CeCo3B2 (P6/mmm): theory against experiment

Lattice constant a. Calculations give 5.234 Å with HSE06, 5.037 Å with PBE, 5.162 Å with vdW-DF2, 5.232 Å with LAK, 5.07 Å with RPBE, 5.119 Å with BLYP, 5.127 Å with HSE06+D3, 5.025 Å with r2SCAN, 5.093 Å with MS2, 5.232 Å with PBE0, 4.973 Å with PBEsol, 4.937 Å with LDA, 5.071 Å with rVV10 and 5.313 Å with r2SCAN0. Measurements give 5.061 Å (298 K), 5.058 Å (298 K) and 5.057 Å (298 K).

Band gap. Calculations give 0.00 eV with PBE, 0.00 eV with LAK, 0.00 eV with PBEsol, 0.00 eV with GAM, 0.00 eV with LDA, 0.00 eV with r2SCAN, 0.00 eV with SOGGA, 0.00 eV with WC and 0.00 eV with PBEsol+SOC. Measurements give 0 eV (a metal, no gap).

Lattice constant c. Calculations give 2.882 Å with r2SCAN+D3, 2.948 Å with HSE06, 2.988 Å with PBE+D3, 2.934 Å with PBE0, 2.974 Å with r2SCAN, 2.896 Å with r2SCANh, 3.017 Å with PBE, 2.988 Å with PBEsol, 3 Å with vdW-DF3-opt2, 2.905 Å with MS2, 2.948 Å with r2SCAN0, 2.87 Å with HSEsol, 2.956 Å with LDA and 3.007 Å with optB86b-vdW. In the lab it is 3.04 Å (298 K), 3.036 Å (298 K) and 3.038 Å (diffraction).

Debye temperature. Calculations give 555 K with vdW-DF-cx, 549 K with optB86b-vdW, 576 K with r2SCAN+D4, 573 K with revPBE+D3, 540 K with rVV10, 568 K with LDA, 548 K with rev-vdW-DF2, 568 K with r2SCAN, 544 K with PBE, 562 K with PBEsol, 572 K with HSEsol, 537 K with HSE06, 570 K with r2SCANh and 565 K with AM05. Measurements give 505 K (calorimetric, T^3 term of low-temperature specific heat).

Volume. Calculations give 11.09 Å³/atom with optB88-vdW, 11.06 Å³/atom with PET-OMat-S (machine-learned potential), 10.87 Å³/atom with r2SCAN+D4, 11.66 Å³/atom with HSE06, 10.94 Å³/atom with HSEsol, 10.65 Å³/atom with PBEsol, 10.81 Å³/atom with vdW-DF-cx, 11.59 Å³/atom with PBE0, 11.05 Å³/atom with PBE, 10.4 Å³/atom with LDA, 11.28 Å³/atom with RPBE, 10.88 Å³/atom with MS2, 10.98 Å³/atom with r2SCAN and 11.1 Å³/atom with r2SCANh. Measurements give 11.23 Å³/atom (diffraction).